Calculated properties

La₂CuO₄ (lanthanum cuprate) in Cmce, ε = +3% along [010], all other strain components zero by PBEsol => computed electronic band gap 0.00 eV
AgBSe₂ in P1̄, holes by r2SCAN with spin–orbit coupling (remark: The undoped crystal's own electrons and holes change the coefficient by 10 μV/K or more up to 10¹⁸ per cm³ at 900 K, and the second set's often at heavier doping and lower temperature too. Those values hang on the gap, and on giving electrons and holes the same relaxation time. r2SCAN usually makes a gap too narrow. HSE06 gives these bands a gap of 1.67 eV) => Seebeck coefficient S at T = 600 K and doping concentration 1e+18 cm⁻³ 623 μV/K, Seebeck coefficient S at T = 600 K and doping concentration 1e+19 cm⁻³ 426 μV/K, Seebeck coefficient S at T = 600 K and doping concentration 1e+20 cm⁻³ 237 μV/K, Seebeck coefficient S at T = 600 K and doping concentration 1e+21 cm⁻³ 87 μV/K
rhombohedral C60 polymer (carbon) in R3̄m by r2SCAN+rVV10 => shear modulus G 40.7 GPa, elastic modulus (E) 98.2 GPa, Poisson ratio (ν) 0.21, calculated density 2.02 g/cm3, bulk modulus 38.2 GPa, universal anisotropic index 15 [measured: C (diamond, Fd-3m): shear modulus = 535.7 GPa (isotropic polycrystal average), Young's modulus = 1141 GPa (indenter tip), Poisson's ratio = 0.07 (indenter), bulk modulus = 442 GPa (ultrasonic measurement); C (phase not stated): density = 2.3 g/cm³ (carbon whiskers)]
ZrNbHg6 in Amm2 by r2SCAN => mean density of states in a window of roughly ±0.4 eV centred on EF 0.623 states/eV per atom
C₂₄H₂₄FeN₆O₂Se₂ in P1̄ by r2SCAN+rVV10 shifted to the HSE06 gap => computed optical absorption onset relative to Eg 0.10 eV, direct optical absorption onset E_onset at 10 μm⁻¹ 4.49 eV, linear absorption coefficient (direct transitions, 589 nm) 0.00 per μm, ideal solar conversion efficiency of a 0.5 micron thick PV cell without phonon-assisted absorption 10.4 %
CsCd₂InCl₆ in Cmcm by r2SCAN+rVV10 => atomic volume 27.0 Å3/atom
BaPdGa3 in Cmcm by r2SCAN => width of the hyperbolic region 0.00 eV, average imaginary part of the interband relative permittivity (800–2500 nm) 42
Zr₂PdSi₂ in Immm, at a pressure of 4.5 GPa by PBEsol => mean density of states in a window of roughly ±0.2 eV centred on EF 0.609 states/eV per atom
NiRu₃Al₄ in Pmmm by r2SCAN => per-atom electron population of the occupied Ni(3d) states 8.9, Ni 3d-band center vs. EF (occupied states) -1.84 eV, per-atom electron population of the occupied Ru(4d) states 7.7, Ru 4d-band center vs. EF (occupied states) -2.15 eV, per-atom electron population of the occupied Al(3p) states 2.0, Al 3p-band center vs. EF (occupied states) -3.83 eV
N (nitrogen) in P4₂/mnm by rVV10 => computed direct gap Eg,dir 6.907 eV [measured: N2 (Pa-3): optical gap = 8.5 eV (film, 6 K, VUV absorption)]
Au(SeO₃)Cl in P1̄, vacant chlorine site, Wyckoff 2i, x = 0.27, y = 0.2, z = 0.43, at equilibrium with the decomposition phases by r2SCAN+rVV10 with HSE06 band edges (remark: further charges may be stable) => formation energy with the Fermi level at midgap 1.33 eV
Sr₃P₂O₈ (011̄2) (R3̄m)/CuAlS₂ (110) (I4̄2d) by r2SCAN+rVV10 => work per unit area to separate the interface into two free surfaces 1.18 J m-2, shortest nearest-neighbor distance across the interface 1.80 Å, interface dipole Δ -2.32 eV